Calculations on Ti$_{4}$N$_{5}$ (titanium nitride) (C2/m) with DFT (r2SCAN) yield a density of 4.65 g/cm^3, an E$_{coh}$ per atom of 6.47 eV/atom and an electronic density of states at the Fermi level N(E$_{F}$) of 0.30 per eV per atom.
With DFT (r2SCAN), we obtain for Sr$_{2}$LaOsO$_{6}$ (strontium lanthanum osmium oxide) (P2$_{1}$) a ΔH$_{f}$ of -2.66 eV/atom.
With DFT (PBEsol), we obtain for PbMgSeTe (R3m) a ΔH$_{f}$ of -0.71 eV/atom.
With HSE06 under pressure (with r2SCAN's cells and pressures), we obtain for InBF4 (Pnma) a change in the lowest direct HSE06 energy gap per unit volumetric strain of 1.66 eV.
With r2SCAN with independent particles and HSE06's gap, where absorption reaches 1 per μm, we obtain for CsLiSO4 (P63) (gap: HSE06, wavelength: 589, thickness: 500) a photon energy at which the absorption coefficient reaches 1 μm⁻¹ of 8.46 eV.
Calculations on Sn$_{2}$ZnO$_{3}$ (tin zinc oxide) (P$\bar{3}$m1) with DFT (r2SCAN) yield a ΔH$_{f}$ of -0.93 eV/atom.
Calculations on Ba2Sb (P63/mmc) with r2SCAN+rVV10 yield an atomic volume of 38.7 Å3/atom.
Calculations on a sheet of BiSbSe$_{2}$I$_{2}$ (P2$_{1}$/m) (1 layer) with PET-OMat-S+D3(BJ) (machine-learned potential) yield a cleaving energy of 0.35 J/m^2.
Calculations on SrPd$_{2}$Si$_{2}$ (strontium palladium silicide) (I4/mmm) with PET-OMAD-S (machine-learned potential) yield an atomic volume of 18.1 Å3/atom.
With DFT (PBEsol), we obtain for ThMgSn intermetallic (I4/mmm) a line resistivity at 8 nm linewidth and 300 K (square cross-section) of 36.8 micro-ohm cm.
Calculations on Ca$_{3}$Y$_{5}$P$_{4}$ (calcium yttrium phosphide) (P4/mmm) with DFT (r2SCAN) yield a highest Γ-point phonon frequency without LO–TO splitting of 323 cm-1, a minimum optical vibrational frequency of 35 cm-1 and a vibrational frequency of calcium moving in phase with its own copies of 117 cm-1.
Calculations on LuIn$_{3}$ intermetallic (Pm$\bar{3}$m) with PET-OMat-S (machine-learned potential) yield a lowest q = 0 optical phonon frequency ν$_{opt}$ (minus sign if imaginary) of 80.25 cm-1.
With phonons alone in r2SCAN, at 300 K, we obtain for Mg2Ti2CO3 (R-3m) an electron mean free path λ at 300 K (r2SCAN) of 5.0 nm.
Calculations on CsKAgScCl$_{6}$ (F$\bar{4}$3m) with DFT (PBE) yield a theoretical max. energy gap near E$_{F}$ of 3.271 eV and a theoretical HOMO-LUMO energy gap ΔE$_{HL}$ of 3.271 eV.
Calculations on Ca2NbN2 (R3m) with r2SCAN+rVV10 yield a density of 4.19 g/cm^3, a formation energy ΔE$_{cp}$ relative to the most competing phases of 65 meV/atom, an E$_{coh}$ per atom of 5.28 eV/atom and an electronic density of states at the Fermi level N(E$_{F}$) of 0.23 per eV per atom.
Calculations on AgPbScS$_{3}$ (silver lead scandium sulfide) (Imm2) with DFT (r2SCAN) yield a static dielectric constant of 33.1.
Calculations on Eu$_{3}$Ga$_{2}$P$_{4}$ (europium gallium phosphide) (C2/c) with DFT (r2SCAN) yield a maximum magnetic moment on an individual atom of 6.82 Bohr magnetons, a magnetization of 1.16 T, a magnitude of the spin polarization at the Fermi level of 100 % and an energy of the lowest non-ferromagnetic order relative to the ferromagnetic state of 10 meV per magnetic atom. When it is measured, the ordered moment is 6.6 μB (single crystal, for Eu, saturation magnetization below 15 K).
With DFT (PBEsol), we obtain for hexagonal Y2O2S (P-3m1) (remark: without LO-TO splitting) a highest optical phonon frequency at Γ of 461 cm-1.
With r2SCAN+rVV10, we obtain for Sr$_{2}$MgP$_{2}$ (strontium magnesium phosphide) (Ibam) a Fröhlich electron–LO-phonon coupling constant α for the conduction band of 1.09, a large electron polaron binding energy of 36.7 meV, a Fröhlich coupling constant for holes of 1.28, a binding energy of the large hole polaron of 43.4 meV, an average LO phonon energy of 33 meV and a zero-frequency permittivity ε(0) used in polaron modelling of 15.8.
Calculations on cubic BAs (F-43m) (-2.25% uniaxial strain along [110], other dimensions held) with HSE06@PBE yield a theoretical energy gap of 1.60 eV. Experimentally, unstrained BAs (zincblende, F-43m) has a band gap of 1.82 eV.
Calculations on the (010) surface plane of LiRuGe (lithium ruthenium germanide) (Cmcm) with RPBE yield a DFT-RPBE adsorption energy E$_{ads}$ of H of 0.18 eV.
Calculations on La$_{2}$Cd$_{3}$Sn$_{3}$O$_{12}$ (lanthanum cadmium tin oxide) (P$\bar{1}$) with DFT (r2SCAN) yield an electron band mass of 0.30 m_0.
With r2SCAN+rVV10, we obtain for RbNa$_{2}$AuSi$_{4}$ (rubidium sodium gold silicide) (I4/mcm) a ΔH$_{f}$ of -0.03 eV/atom.
With DFT (PBE), we obtain for Ta$_{3}$Os$_{5}$B$_{2}$ (tantalum osmium boride) (P4/mbm) a density of 18.32 g/cm^3, an E$_{coh}$ per atom of 8.31 eV/atom and an electronic density of states at the Fermi level N(E$_{F}$) of 0.20 per eV per atom.